| formula | unit-cell volume, experimental |
|---|---|
| RhO2 (P42/mnm, 6 atoms per cell, powder) | 62.16 Å³, or 10.36 Å³ per atom |
| C8H5FO4 (P21/m, Z = 2, 297 K, diffraction) | 385.6 Å³, or 10.71 Å³ per atom |